Computed values

r2SCAN+D3(BJ) predicts that Rb2Li2ThO4 (C2/m) has an E_f of -2.53 eV/atom.
DFT-r2SCAN gives the Hf3Pd/ZrO2 interface (remark: a learned potential made the glass; this method failed a lab check: effective work function on HfO₂) an effective work function of 3.72 eV.
DFT-HSE06 gives tetragonal NiSr2TeO6 (I4/m) a calculated smallest valence-to-conduction band separation at the same k-point of 3.80 eV and a calculated band gap including spin-orbit coupling of 3.80 eV. Experimentally, NiSr2TeO6 (C2/m) has a band gap of 3.71 eV (powder, 298 K, diffuse reflectance) and an optical gap of 3.71 eV (from a Tauc plot for direct transitions, at 298 K, by diffuse reflectance, on a powder).
DFT-r2SCAN gives rhombohedral Al4Pt3Pd (R3) a perceptual lightness L* of 75, a CIELAB red-green coordinate a* of 6, a yellowness (b*) of 0.00 and a chroma C* of 6.
DFT-r2SCAN gives rhombohedral GaPd2Sc4 (R-3m) a bare plasma frequency ω_pl of 3.07 eV, a root-mean-square Fermi velocity of 2.84 ×10⁵ m/s, a figure of merit ρ_0λ of 15.8 ×10⁻¹⁶ Ω m², a minimum plasma energy ħω_p of 2.66 eV, an ω_p,max of 3.25 eV and a ρλ along the most favorable axis of 14.1 ×10⁻¹⁶ Ω m².
DFT-r2SCAN gives cubic NbHf6N8 (Fm-3m) a density of 11.78 g/cm3, an energy above the convex hull of competing phases of 46 meV atom⁻¹, an atomization energy per atom of 7.35 eV/atom and a total DOS at the Fermi energy of 0.26 per eV per atom.
r2SCAN+rVV10 gives In2SnS (I-42d) a DOS at the Fermi level (SOC included) of 0.00 per eV per atom.
DFT-r2SCAN predicts that orthorhombic Cd2PtBa (Cmcm) has a width of the energy range where the principal components of Re ε differ in sign of 0.00 eV and an interband ε_2 averaged over 800–2500 nm of 29.
r2SCAN+rVV10 gives C12H8Ag2N8O6 (C2/c) a number of electrons in occupied 4d states per Ag atom of 9.8, an occupied Ag 4d band center relative to the valence band maximum of -2.14 eV, a number of electrons in occupied 2p states per C atom of 2.4, an occupied C 2p band center relative to the valence band maximum of -6.13 eV, a number of electrons in occupied 2p states per O atom of 4.5 and an occupied O 2p band center relative to the valence band maximum of -3.95 eV.
r2SCAN+rVV10 gives a film of ZnAl2O4 (111) on WSe2 (0001) a minimum interfacial distance of 2.37 angstrom.
r2SCAN with HSE06 band edges predicts that the point defect v_Mg in tetragonal Mg3BN3 (magnesium boronitride) (P4/mmm) (site 2h at 0.5 0.5 0.26, in the growth that favours it most) (remark: further charges may be stable) has a formation energy with the Fermi level at midgap of 2.10 eV.
DFT-r2SCAN predicts that cubic Mn (manganese metal) (Im-3m) has a density of 6.11 g/cm3. When it is measured, the density is 6.3 g/cm³ (δ (bcc), high-temperature phase, listed under 20 C).
DFT-r2SCAN gives tetragonal Zn2AuMg5 (I4/mcm) an ε′(633 nm) of -29 and an imaginary part of the dielectric function at 633 nm of 13.
DFT-HSE06 gives Au2SiSe3 (Cc) a lowest zone-centre optic mode frequency (negative when imaginary) of 29.61 1/cm.
RPA+ on r2SCAN's orbitals predicts that Pd_i migration in AlN (aluminium nitride) (wurtzite, q = 0) (remark: this method missed its lab check) has a diffusion barrier in the (0 0 1) plane of 1.18 eV.
r2SCAN with HSE06 band edges predicts that the largely disordered TcZr/ZrO2 interface, with 7 interfacial O atoms per nm² (remark: a learned potential made the glass; doubtful) has a p-type SBH of 4.118 eV.
DFT (LDA) predicts that NaLiNb2O4 (P-3m1) (1 + 1 superlattice) has a calculated energy band gap of 1.52 eV.
r2SCAN+U gives tetragonal CuCaF4 (I4_1/a) a total magnetic moment per atom of 0.00 μB per atom.
WC predicts that orthorhombic AgY2Mg (Amm2) (remark: doubtful: it includes the strain energy of another functional's geometry) has an energy relative to the P4/mmm phase of 86.35 meV atom⁻¹.
DFT (LDA) predicts that the (11-20) trigonal ordered Cd0.75Hg0.25Te surface (P3m1) (4.6 Å film) (remark: doubtful: it includes the strain energy of another functional's geometry) has an E_surf of 0.30 J/m2.
CAM-B3LYP+SOC predicts that hexagonal LuTlTe2 (P6_3/mmc) has a lowest zone-centre optic mode frequency (negative when imaginary) of 23.54 1/cm.
DFT-r2SCAN predicts that monoclinic NiNbHfGe2 (C2/m) has an absorption cross section per particle volume (C_abs/V) for a small sphere immersed in water, 400 to 700 nm of 12 μm²/μm³ and an absorption cross section per particle volume (C_abs/V) for a small sphere immersed in water, 700 to 1350 nm of 4.6 μm²/μm³.
DFT-r2SCAN gives Cr2CoNi9 (P4/mmm) an average volume per atom of 10.9 Å^3/atom.
DFT-HSE06 gives the point defect Mn_Nb in sulvanite copper niobium sulfide a trap level E_t − E_v (0/−1) of 1.33 eV, a trap depth E_c − E_t (0/−1) of 1.29 eV, a trap level E_t − E_v (−1/−2) of 2.18 eV and a trap depth E_c − E_t (−1/−2) of 0.45 eV.
r2SCAN with HSE06 band edges predicts that Sr vacancy in BaSr2GaO4F (I4/mcm) (remark: further charges may be stable) has a trap level E_t − E_v (−1/−2) of 1.61 eV and a trap depth E_c − E_t (−1/−2) of 4.12 eV.
r2SCAN+U gives orthorhombic Ni7UO16B4 (Pnnm) a paramagnetic Curie–Weiss temperature of 17 K.
DFT-r2SCAN gives monoclinic Sc4Ag3NaS8 (C2) a density of 4.09 g/cm3, an energy above the convex hull of competing phases of 0 meV atom⁻¹ and an atomization energy per atom of 4.66 eV/atom.
DFT-r2SCAN predicts that rhombohedral Pt3Ba (R-3m) has an interband imaginary permittivity ε″ at 0.5 eV of 25, an interband imaginary permittivity ε″ at 0.75 eV of 26, an interband imaginary permittivity ε″ at 1 eV of 18, an interband imaginary permittivity ε″ at 1.25 eV of 11, an interband imaginary permittivity ε″ at 1.5 eV of 7.9 and an interband imaginary permittivity ε″ at 2 eV of 8.5.
DFT-r2SCAN gives the point defect v_Si (q = 0) in orthorhombic CoCrSi (Pnma) (Si-rich) a ΔE_f without atomic relaxation of 4.40 eV and a ΔM_tot of 1.9 μB.
r2SCAN+rVV10 predicts that a film of In6S7 (101) on InSe (0001) (P6_3/mmc) has a work of separation of 0.218 J/m2, a minimum interfacial distance of 3.17 angstrom and an interface dipole potential step ΔV of 0.318 eV.
DFT-PBEsol gives Mn2N (P-31m) (spins 120° order) a largest local spin magnetic moment μ_spin of 1.589 μB, an energy relative to the ferromagnetically initialized state of -15.02 meV per Mn atom and a N(E) within ~0.2 eV of E_F of 1.082 states/eV per atom. Experimentally, Mn2N (orthorhombic, Pbcn) has an ordered moment of 1.6 μB (for Mn, 120 K).
DFT-r2SCAN predicts that rhombohedral AlZnAsSe (R3m) (remark: signs depend on the cell's orientation) has an ionic Pockels tensor component r33^ion of 0.55 pm/V, an ionic Pockels tensor component r22^ion of -0.12 pm/V, an ionic Pockels tensor component r51^ion of 0.00 pm/V and an ionic Pockels tensor component r13^ion of -0.05 pm/V.